Calculated properties

DFT-PBE gives Zr2Mn (space group I4/mcm) a ρ_calc of 6.85 g/cm^3, a signed distance to the hull of all other phases (positive above) of 69 meV per atom, a cohesive energy (E_coh) of 5.45 eV atom⁻¹ and a density of states at the Fermi level of 1.11 per eV per atom.

DFT-r2SCAN gives Ca4Mg3Hg (space group Im-3m) a net spin moment of 0.00 Bohr magnetons per atom.

DFT-PBEsol predicts that Mo3Ag (space group P4/mmm) has a lowest q = 0 optical phonon frequency ν_opt (minus sign if imaginary) of 70.19 1/cm.

DFT-r2SCAN gives Sc2Co3Si (space group P6_3/mmc) (no spin) an average volume per atom of 13.3 A^3/atom. As measured, Sc2Co3Si (P63/mmc) has a volume of 13.96 Å³/atom (diffraction).

DFT-PBEsol gives PtHg2 (space group P4/mmm) an E_f of -0.09 eV atom⁻¹. Experiment gives it a formation enthalpy of -5.5 kcal/mol, or -0.0795 eV/atom.

r²SCAN+rVV10 gives La4NiMn3O12 (space group C2/m) a net spin moment of 0.65 Bohr magnetons per atom.

DFT-r2SCAN predicts that rutile-type IrO2 (at 4.5 GPa) has an electronic density of states near the Fermi level (within about 0.2 eV) of 0.461 states/eV per atom, an isotropically averaged Drude plasma energy of 3.980 eV, an intraband plasma frequency ωp (E ∥ ab) of 4.312 eV, a ħω_p,c of 3.213 eV, a (ρλ)_avg over directions of 11.83 10⁻¹⁶ Ω m² and a basal-plane ρλ of 10.49 10⁻¹⁶ Ω m².

DFT-HSE06 predicts that BeNH (space group P4/nmm) has a calculated VBM–CBM gap of 4.64 eV.